Simulation summary

Q: What does r²SCAN give for YSc<sub>3</sub>Pt<sub>2</sub> (Pmc2<sub>1</sub>)?
A: The ΔE<sub>f</sub> is -1.04 eV/atom.

Q: What does r²SCAN give for ScTi (Pmmn)?
A: The ΔE<sub>f</sub> is 0.08 eV/atom.

Q: What does HSE06+D3 give for cubic LuH<sub>2</sub>?
A: The ΔE<sub>f</sub> is -0.80 eV/atom.
In the lab, it shows a formation enthalpy of -49.5 kcal/mol (from dissociation pressures).

Task: estimate the r²SCAN result for TaV<sub>2</sub>Nb<sub>2</sub>Si<sub>10</sub> (I4/mmm).
Answer: ΔE<sub>f</sub> -0.38 eV/atom

Task: estimate the r²SCAN result for Sr<sub>3</sub>HgPtO<sub>6</sub> (R-3c).
Answer: ΔE<sub>f</sub> -2.03 eV/atom

Task: estimate the r²SCAN result for SrMgPd (Pnma).
Answer: ΔE<sub>f</sub> -0.54 eV/atom

Task: estimate the HSE06 result for Ba<sub>3</sub>SnO<sub>4</sub> (I4/mmm).
Answer: ΔE<sub>f</sub> -1.95 eV/atom

Task: estimate the LDA result for AgRhS<sub>2</sub> (P-3m1) (remark: doubtful: it includes the strain energy of another functional's geometry).
Answer: ΔE<sub>f</sub> -0.35 eV/atom

Task: estimate the r²SCAN result for Pd<sub>6</sub>AgBi (P4/mmm).
Answer: ΔE<sub>f</sub> -0.16 eV/atom

Q: What does r²SCAN give for YRe2 (P63/mmc)?
A: The ΔE<sub>f</sub> is -0.23 eV/atom.
Measurements on it find a formation enthalpy of -32.45 kcal/mol (298 K).

Task: estimate the r²SCAN result for La<sub>2</sub>Pt<sub>3</sub>In<sub>5</sub> (Cmc2<sub>1</sub>).
Answer: ΔE<sub>f</sub> -0.89 eV/atom

Task: estimate the LDA result for Zr6RuTe2 (P-62m).
Answer: ΔE<sub>f</sub> -0.64 eV/atom

Q: What does LDA give for TiCrAlC (P-3m1)?
A: The ΔE<sub>f</sub> is -0.50 eV/atom.

Q: What does r2SCAN+U+rVV10 give for hexagonal Li<sub>2</sub>O<sub>2</sub> (P6<sub>3</sub>/mmc)?
A: The ΔE<sub>f</sub> is -1.59 eV/atom.
Measurements on it find a formation enthalpy of -634.3 kJ/mol (298.15 K).

Task: estimate the r²SCAN result for Ca<sub>2</sub>Mo<sub>3</sub>As<sub>3</sub> (P-6m2).
Answer: ΔE<sub>f</sub> -0.75 eV/atom

Task: estimate the PBE+D3 result for EuIrGe<sub>3</sub> (I4mm).
Answer: ΔE<sub>f</sub> -0.65 eV/atom

Q: What does r²SCAN give for KAuC2 (P4/mmm)?
A: The ΔE<sub>f</sub> is 0.12 eV/atom.

Task: estimate the r2SCAN+rVV10 result for MnTe3 (P21/c).
Answer: ΔE<sub>f</sub> -0.25 eV/atom

Q: What does r²SCAN give for orthorhombic CeCo2Al8 (No. 55)?
A: The ΔE<sub>f</sub> is -0.45 eV/atom.

Task: estimate the r2SCAN+rVV10 result for K<sub>3</sub>GdAs<sub>2</sub>S<sub>8</sub> (C2/c).
Answer: ΔE<sub>f</sub> -1.08 eV/atom

Q: What does RPA@r2SCAN give for ZrW<sub>3</sub> (Immm)?
A: The ΔE<sub>f</sub> is 0.11 eV/atom.

Q: What does r²SCAN give for Pb<sub>2</sub>OsO<sub>4</sub> (P4<sub>2</sub>/mbc)?
A: The ΔE<sub>f</sub> is -1.14 eV/atom.

Q: What does PBEsol give for Ta<sub>2</sub>SnO<sub>6</sub> (C2/c)?
A: The ΔE<sub>f</sub> is -2.56 eV/atom.

Task: estimate the r²SCAN result for LaYPdCu (Amm2).
Answer: ΔE<sub>f</sub> -0.53 eV/atom

Q: What does r²SCAN give for ZrCu<sub>2</sub>Al<sub>2</sub> (I4/mmm)?
A: The ΔE<sub>f</sub> is -0.35 eV/atom.

Task: estimate the HSE06 result for IrPTe (Pmn2<sub>1</sub>) (remark: doubtful: it includes the strain energy of another functional's geometry).
Answer: ΔE<sub>f</sub> -0.66 eV/atom

Task: estimate the r²SCAN result for TaVW4 (P4/mmm).
Answer: ΔE<sub>f</sub> -0.09 eV/atom

Q: What does r²SCAN give for Ca3Ti2O7 (Cmc21)?
A: The ΔE<sub>f</sub> is -3.40 eV/atom.
Experiment gives it a formation enthalpy of -3950.5 kJ/mol (298 K).

Q: What does HSE06 give for BaRu(SO<sub>4</sub>)<sub>2</sub> (P-3)?
A: The ΔE<sub>f</sub> is -1.69 eV/atom.

Q: What does r²SCAN give for MgCdSe<sub>2</sub> (I-42d)?
A: The ΔE<sub>f</sub> is -1.11 eV/atom.

Task: estimate the PET-OMat (a learned potential that was trained on PBE), at its own relaxed structure and not DFT's result for Co2FeGa (Fm-3m).
Answer: ΔE<sub>f</sub> -0.22 eV/atom
When it is measured, the formation enthalpy is -103 kJ/mol (at 298 K, by direct synthesis calorimetry).

Q: What does r2SCAN+U give for double perovskite NiMnSc<sub>2</sub>O<sub>6</sub>?
A: The ΔE<sub>f</sub> is -2.78 eV/atom.